We ran r2SCAN+rVV10 on Cs3KCd2Cl8 [P-3m1] and found that its calculated band gap is 4.71 eV. When CrTiSe3 [P2_1/m] is calculated with HSE, the calculated band gap is 0.47 eV. When CaSiN2 [Pca21] is calculated with HSE, the calculated band gap is 4.11 eV. Experiment gives CaSiN2 (orthorhombic, Pbca) an optical gap of 4.16 eV (approximate value, diffuse reflection spectrum). We ran GGA-PBEsol on LuNbSe4 [C2/c] ((001) plane strained biaxially by -1%) and found that its calculated band gap is 0.00 eV. When WSe5 [P-1] is calculated with r2SCAN+rVV10, the calculated band gap is 1.06 eV. We ran r²SCAN on ZrFe6Ge4 [R-3m] and found that its calculated band gap is 0.00 eV. When Mn12Ge2SnSi [Fm-3] is calculated with HSE, the calculated band gap is 0.00 eV. We ran r²SCAN on Rb2LiGdF6 [Fm-3m] and found that its calculated band gap is 6.22 eV. We ran HSE on AgCuAl2Te4 [I-42m] and found that its calculated band gap is 1.47 eV. When Ti3InAl2 [P4/mmm] is calculated with vdW-DF3-opt1, the calculated band gap is 0.00 eV. We ran r²SCAN on B1 cadmium sulfide and found that its calculated band gap is 0.75 eV. In experiments on CdS (wurtzite, P63mc), the band gap is 2.42 eV (at Γ). We ran DD-RSH-CAM+SOC on KLaS2 [R-3m] (+1.5% uniaxial strain along [1-100]) and found that its calculated band gap is 4.18 eV. When KLaS2 (R-3m) is measured, the band gap is 3.82 eV (doped, band edge in photoluminescence excitation). When BaAlAsPO8 [P3m1] is calculated with HISS+SOC, the calculated band gap is 0.00 eV. We ran HSE on BaTiS3 (barium titanium sulfide) [Cmc2_1] and found that its calculated band gap is 0.73 eV. As measured, BaTiS3 (hexagonal, P63cm) has a band gap of 0.3 eV (approximate value). When Sr2Cu2CdGe3 [Amm2] is calculated with OFR2, the calculated band gap is 0.00 eV. When MgFe6Ge6 [P6/mmm] is calculated with r²SCAN, the calculated band gap is 0.00 eV. When ScZr4N5 [I4/m] is calculated with HSE, the calculated band gap is 0.00 eV. When TiZr2C2 [Immm] ((001) plane strained biaxially by +2%) is calculated with HSE, the calculated band gap is 0.00 eV. We ran HSE on Sn3Ge5 [P-4m2] and found that its calculated band gap is 0.00 eV. When AlSbTe3 [R3m] is calculated with r2SCAN+rVV10, the calculated band gap is 0.76 eV. We ran HSE on CsUCl5 [C2/c] and found that its calculated band gap is 3.35 eV. We ran HSE on a disordered solid solution of PbS0.889Se0.111 [Fm-3m] and found that its calculated band gap is 0.79 eV. We ran HSE on LiMnO4 (lithium permanganate) [Cmcm] and found that its calculated band gap is 2.64 eV. We ran r²SCAN on PtPd3Ni2Si3 [Amm2] and found that its calculated band gap is 0.00 eV. When WTi3O8 [Immm] (-1.2% biaxial strain in the (001) plane) is calculated with r²SCAN, the calculated band gap is 0.00 eV. When a random alloy of LuScSi2O7 [C2/m] is calculated with HSE, the calculated band gap is 6.48 eV. We ran r2SCAN+D3(BJ)-ATM on CsKWO2F4 [Cm] (+3% biaxial strain in the (001) plane, other dimensions held) and found that its calculated band gap is 3.52 eV. We ran HSE on AgAl3(BO3)4 [R32] and found that its calculated band gap is 0.26 eV. When ZrSnSe2Te2 [P3m1] (using the ZrTiSe2Te2 cell parameters) is calculated with HSE, the calculated band gap is 0.00 eV. We ran v2-sregTM on CoNi4Fe3 [I4/mmm] (remark: doubtful) and found that its calculated band gap is 0.00 eV. We ran r2SCAN+U on Ra2Ni2O5 [R32] and found that its calculated band gap is 2.00 eV. When LaInO3 (lanthanum indate) [P6_3/mmc] (at 4 gigapascals) is calculated with PBEsol0, the calculated band gap is 4.32 eV.